Simulation summary

Within r²SCAN, cerium fluorocarbonate (P-62m, no. 189) is found to have a ΔEf of -2.87 eV/atom.

rock-salt LiCl (Fm-3m) was studied in the Bethe-Salpeter equation (on r²SCAN's bands, from G0W0's gap), where its calculated energy of the lowest optically active exciton (with Eg from G0W0) equals 8.49 eV.

Zn2SSe (P3m1, no. 156) (biaxially strained by -0.5% in the (0001) plane) was studied in PBE+U, where its average electron effective mass equals 0.16 m0.

Na5LiSn2 intermetallic (I-42d, no. 122) was studied in r²SCAN, where its net spin moment equals 0.00 μB/atom.

FeSi-type OsSi (P213) was studied in PET-OMAD-S (machine-learned potential), where its arithmetic mean of the Voigt and Reuss shear moduli equals 64.51 GPa, its Hill-averaged Young's modulus equals 174.6 GPa, its stiffness matrix element C11 equals 223.5 GPa, its stiffness matrix element C12 equals 186.4 GPa, its stiffness matrix element C44 equals 138.3 GPa and its Hill-averaged Poisson ratio equals 0.354.

As measured, Cu2GeS3 (Cc) has a band gap of 1.59 eV (exciton photoluminescence). Within HSE06, monoclinic copper germanium sulfide is found to have a calculated minimum direct energy gap of 1.24 eV.

Within HSE06, cesium hexafluorohafnate (Fm-3m, no. 225) is found to have a calculated minimum direct energy gap of 9.20 eV, a density of 4.45 g/cm3 and an E_compound − E_competing phases of 22 meV/atom.

Within r²SCAN, full-Heusler LiPd2Si is found to have a shear elastic modulus of 49 GPa and a Young modulus of 132 GPa.